Computed values

| compound | space group | system | method | remark | volume [Å³/atom] | measured |
|---|---|---|---|---|---|---|
| PbBiO2I | Cmcm | - | PBE | - | 23.6 | - |
| α-MoB2 | P6/mmm | - | PBE | - | 8.8 | volume = 8.27 Å³/atom (diffraction) |
| Na2SnBi | P4/mmm | - | PBEsol | - | 26.7 | - |
| wurtzite CdTe | P63mc | pressurized to 6 GPa | LDA | - | 29.4 | CdTe (F-43m) at ambient pressure: volume = 34.01 Å³/atom (diffraction) |
| NbIr3 | Pm-3m | - | PBEsol | - | 14.6 | volume = 14.75 Å³/atom (diffraction) |
| Sc2Si | P63/mmc | - | PBEsol | - | 18.4 | - |
| Mg2SiO4 | Fd-3m | at 2.5 GPa | PBEsol | - | 9.3 | Mg2SiO4 (Fd-3m) at ambient pressure: volume = 9.36 Å³/atom (diffraction) |
| fcc Ag | - | - | PBE+D3(BJ) | - | 16.9 | volume = 16.87 Å³/atom (diffraction) |
| PbTiS3 | P4mm | - | LDA | doubtful: it relaxed to a cell whose proportions differ from the given one's by over 8% | 21.4 | - |
| Pb3GeBr8 | R-3m | - | vdW-DF3-opt2 | - | 33.4 | - |
| Sr4Bi3 | I-43d | - | r2SCAN+rVV10 | - | 36.8 | volume = 36.81 Å³/atom (diffraction) |
| La2TiN2S2 | I4/mmm | no spin | r2SCAN | - | 17.6 | - |
| KLiTe | P4/nmm | - | r2SCAN+rVV10 | - | 29.4 | volume = 30.12 Å³/atom (diffraction) |
| rhombohedral Al4C3 | R-3m | -1.6% biaxial strain in the (0001) plane | PET-OMat-S (machine-learned potential) | - | 11.3 | unstrained Al4C3 (R-3m): volume = 11.42 Å³/atom (diffraction) |
| La2CrVO6 | P21/c | - | HSE06 | - | 11.9 | - |
| NaTl3VCl6 | R-3m | - | r2SCAN+U | - | 30.2 | - |
| Cs2Cu3V2Se8 | C2 | - | r2SCAN | - | 28.6 | - |
| Zr2TaC3 | P-3m1 | - | r2SCAN | - | 12.3 | - |
| GaSbCl | P-3m1 | - | r2SCAN+rVV10 | - | 31.4 | - |
| LiHgInPb | P2/m | - | r2SCAN | - | 24.5 | - |
| sulvanite-type Cu3VSe4 | - | - | PBE | - | 21.4 | - |
| anti-CdI2-type Ti2O | P-3m1 | - | r2SCAN | - | 12.1 | - |
| P2H4S2 | C2/c | - | r2SCAN+D4 | - | 16.6 | - |
| Ba5Fe2Po2O6 | I4/mmm | - | r2SCAN | - | 21.5 | - |
| HfTaC2 | P4/mmm | - | PBEsol | - | 11.5 | - |
| HfOs2B2 | Fddd | treated as non-magnetic | r2SCAN | - | 13.6 | - |
| CaAl3B | I4mm | - | r2SCAN | - | 16.5 | - |
| BaLa4Sb4Se | I4/mmm | - | r2SCAN | - | 35.6 | - |
| V3BN | Cmcm | - | r2SCAN | - | 9.8 | - |
| Li2Zr(CN2)3 | R-3c | - | r2SCAN+rVV10 | - | 11.3 | - |
| Li4(PO4)F | Cc | - | r2SCAN | - | 9.6 | - |
| B20 PtAl | P213 | - | PBEsol | - | 14.4 | - |